Compound	Symmetry	System	lab value	Method	Remark	Result
CaMnSe₂	R3̄m	-	-	r2SCAN	-	average net Bader charge per Ca atom 1.48 e; average net Bader charge per Mn atom 1.22 e; average net Bader charge per Se atom -1.35 e
KCu₄Se₃	P4/mmm	-	-	r2SCAN	-	ħΩ_p 2.3 eV; rms Fermi velocity 0.32 ×10⁶ m/s; spin-summed density of states at the Fermi energy 0.38 per eV per atom; dimensionless electron–phonon coupling (EPC) strength λ 0.31; transport EPC parameter 0.37; energy below which phonons contribute 50% of the transport coupling constant λtr 6.6 meV
AcOsSi₂	P2₁/m	-	-	r2SCAN	-	bare intraband plasma frequency ħω_p 3.29 eV; lowest unscreened intraband plasma energy over electric-field directions 2.87 eV; first (lowest) plasmon energy 14.71 eV; solar absorptance of an opaque sample 53 %; T_vis of a 10 nm film 29 %; hyperbolic window width 0.00 eV
KNa6Au4	P-6m2	-	-	r2SCAN	-	perceptual lightness L* 67; a* value 0.00; colour coordinate b* -5; C* (CIELAB color) 5
Ba₂Ca₄HfO₈	I4/mmm	-	-	MACE-MPA-0 (machine-learned potential)	-	G_VRH 44.66 GPa; VRH Young's modulus 114.3 GPa; highest Gamma-point phonon wavenumber of the calculated cell 570.9 1/cm; Poisson's ratio νH in the Hill approximation 0.280; vL (polycrystal) 5.571 km/s; isotropic aggregate VS 3.081 km/s
HfTiNbZn	P4mm	-	-	vdW-DF3-opt1	-	density of electronic states g(E) within roughly 0.2 eV on either side of the Fermi level 1.119 states/eV per atom; avg. Fermi velocity vF 3.214 10⁵ m/s
Fd-3m LaNi2(100) on Fm-3m MgS(100)	-	-	-	r2SCAN+rVV10 with HSE06 band edges	this method failed a lab check: a barrier's change between two metals on one substrate	n-type barrier height 1.01 eV; p-type barrier height 2.83 eV
Ba₈As₃PBr₄	R3̄m	-	-	HSE06	-	calculated Eg^SOC 1.74 eV
Ni2PtAu	P4/nmm	-	-	r2SCAN	-	average net Bader charge per Ni atom 0.31 e; average net Bader charge per Pt atom -0.43 e; average net Bader charge per Au atom -0.19 e
Sr₂RhTaO₆	I4/m	-	-	r2SCAN	-	closest Ta–O contact distance 1.97 Å; closest Rh–O contact distance 2.03 Å; closest Sr–O contact distance 2.61 Å
K₃FeO₃ (110)	C2/m	O termination above K, from the bulk band edges	-	HSE06	-	surface ionization potential (IP) 3.9 eV
Y3B	Cmcm	-	-	r2SCAN	the magnetic order is undecided	magnetic moment per atom 0.1 μB/atom
AlHfTe	P4/nmm	-	-	r2SCAN	-	mean atomic volume 22 Å3/atom
CrIr₂Co	Pmmn	-	-	WC	-	density of electronic states g(E) within roughly 0.2 eV on either side of the Fermi level 0.926 states/eV per atom
Ag₃AuSe₂	R32	-	Ag3AuSe2 (I4132): volume = 20.52 Å³/atom (diffraction)	HSE06	-	mean atomic volume 23 Å3/atom
Pd₇Se₄(100) (P2₁2₁2)/AlN(112̄0) (P6₃mc) stack	-	-	-	r2SCAN+rVV10	-	shortest nearest-neighbour distance across the interface 2.14 Å
scheelite-type AgTcO4	I41/a	-	-	r2SCAN	-	heat of formation -1.2 eV/atom
Co₄RhGa₅	P4/mmm	-	-	r2SCAN	-	closest Co–Ga contact distance 2.47 Å; closest Rh–Ga contact distance 2.58 Å
Au₈AlGe₂	Immm	-	-	r2SCAN	-	imaginary part of the interband dielectric function at 3 eV 9.9; imaginary part of the interband dielectric function at 5 eV 5.6
Bi₂GeS₄ (0001)	R3̄m	S termination above Bi, from the bulk band edges	-	HSE06	-	CBM depth below vacuum 5.0 eV
BaBiO2(NO3)	Cm	electrons	-	HSE06+SOC	-	peak relaxation-time-normalized power factor at 300 K 6.3 ×10¹⁰ W/(m K² s); peak relaxation-time-normalized power factor at 600 K 8.4 ×10¹⁰ W/(m K² s); peak relaxation-time-normalized power factor at 900 K 7.6 ×10¹⁰ W/(m K² s)
beta-rubidium oxalate	-	-	-	r2SCAN	-	average on-site force constant of Rb 40 N/m; average on-site force constant of C 833 N/m; average on-site force constant of O 396 N/m
PbAl₂O₄ (lead aluminate)	Ama2	-	-	r2SCAN	-	heat of formation -2.7 eV/atom
Ba₅Bi₂	C2/c	-	-	r2SCAN+rVV10	-	energy above the ground-state hull 27 meV atom⁻¹; cohesion energy 3.17 eV/atom; density ρ 5.34 g/cm³; formation energy with SOC -0.842 eV/atom
Nb₂VRh	P4/mmm	-	-	HSE06	-	lowest zone-centre optic mode frequency (negative when imaginary) 78.81 1/cm
BaIn₃Sn	Imm2	-	-	r2SCAN	-	closest In–Sn contact distance 2.85 Å; In–In nearest-neighbor distance 2.94 Å; closest Ba–In contact distance 3.78 Å
Cs4Tl2O	R-3m	-	-	r2SCAN	-	density ρ 5.46 g/cm³
V6WCr5	Cmmm	-	-	r2SCAN	-	partial DOS of V 3d states at EF per eV and V atom 0.91; partial DOS of W 5d states at EF per eV and W atom 0.75; partial DOS of Cr 3d states at EF per eV and Cr atom 0.94
SrAuSn₂	Cmcm	-	-	r2SCAN	-	Vzz(Sr) 2.19 ×10²¹ V/m²; EFG asymmetry (Sr) 0.84; Sr quadrupolar coupling magnitude 16.1 MHz; highest ν_NQR(Sr) 2.53 MHz
MnAl₂B₂	P4/mbm	-	-	SevenNet-0 (machine-learned potential)	-	bulk modulus B0 202 GPa
ZrS₂ (zirconium(IV) sulfide)	-	freestanding sheet	-	MS0	-	CBM depth below vacuum 5.1 eV
C₁₇H₁₁Br₂NO₂	P1̄	-	-	r2SCAN+rVV10	-	mean atomic volume 11 Å3/atom